[DFT-r2SCAN] BRuW (Cmcm, orthorhombic): shear elastic modulus = 157 GPa, elastic modulus = 403 GPa
[r2SCAN+D4] ClRhTe (P6₃mc, hexagonal): calculated band-gap energy = 1.11 eV; vs observed: ClRhTe (Cm): band gap 0.7 eV (295 K, transmission EELS onset)
[DFT-PBEsol] Al₂O₈TaV (I4̄, tetragonal): formation energy = -2.71 eV atom⁻¹
[MS2] GaBAs2 (P-4m2), +2% biaxial strain in the (001) plane, other dimensions held: strain energy per atom = 11.29 meV/atom, average in-plane stress (tensile positive) = 4.946 GPa